Computed values

According to r2SCAN+U, MoO₆SrV (space group P1) has a mean phonon frequency ⟨ω⟩ for Sr atoms of 119 cm^-1, a mean phonon frequency ⟨ω⟩ for V atoms of 314 cm^-1, a mean phonon frequency ⟨ω⟩ for Mo atoms of 253 cm^-1 and a mean phonon frequency ⟨ω⟩ for O atoms of 437 cm^-1. At the N12 level, AlB2-type B₂V (space group P6/mmm) (-1.5% [0001] uniaxial strain) shows a cell volume per atom of 8 A^3/atom. In the lab, unstrained B2V (P6/mmm) shows a volume of 7.93 Å³/atom (295 K, diffraction). At the r2SCAN+rVV10 level, Cs2BaThS4 (space group P2/m) (at 300 K) shows a 50% thermal conductivity accumulation frequency of 46 cm^-1 and a 90% thermal conductivity accumulation frequency of 107 cm^-1. According to r2SCAN, In₂La₈Rh (space group C2/m) has a reflectivity at 450 nm of 61 %, a reflectivity at 550 nm of 60 %, a reflectivity at 633 nm of 61 % and a reflectivity at 650 nm of 61 %. According to HSE06, a N–N defect pair (NP–NP) in 3C-GaP has a binding energy E_b for (N_P-N_P)⁰ from N_P⁰ + N_P⁰ (energy released on pairing) of -0.17 eV and a binding energy E_b for (N_P-N_P)¹⁻ from N_P⁰ + N_P⁰ + e⁻ (energy released on pairing) of -0.05 eV. According to r2SCAN, Be₆NaO₃₆Sc₄Si₁₂ (space group P6/m) has a shear elastic modulus of 70 GPa and a tensile modulus of 185 GPa. At the r2SCAN+rVV10 level, HfW₂(111) on a SrPd₂(111) substrate shows an ideal work of separation of 3.79 J/m2, a shortest film–substrate distance of 2.72 Å and a work function of HfW₂ minus that of SrPd₂ of 0.26 eV. At the r2SCAN level, Ti3IrC (space group Imma) shows a reflectivity at 450 nm of 44 %, a reflectivity at 550 nm of 47 %, a reflectivity at 633 nm of 49 % and a reflectivity at 650 nm of 48 %. At the r2SCAN level, AuBa₃Pt (space group C2/m) shows a g(E_F) of 0.62 per eV per atom. At the PBEsol level, C₃NScSn₃ (space group Pm) (in the GaSn₃C₃N lattice) (remark: without LO-TO splitting) shows a highest-frequency Γ mode without LO–TO splitting of 694 cm^-1. At the r2SCAN+rVV10 level, CrH16C8O2Br2 (space group P-1) shows an avg. Bader vol. (Cr) of 12.0 Å3, an avg. Bader vol. (H) of 5.9 Å3, an avg. Bader vol. (C) of 8.1 Å3, an avg. Bader vol. (O) of 11.5 Å3 and an avg. Bader vol. (Br) of 35.1 Å3. At the r2SCAN level, FeFrSe₂ (space group C2/c) shows a magnetic transition temperature (MFA) of 1660 K, a Curie-Weiss temperature θ_CW of -1850 K, a magnon energy bandwidth of 196 meV, a maximum magnon velocity v_max of 86 km/s and a slowest spin-wave velocity v_sw of 8.1 km/s.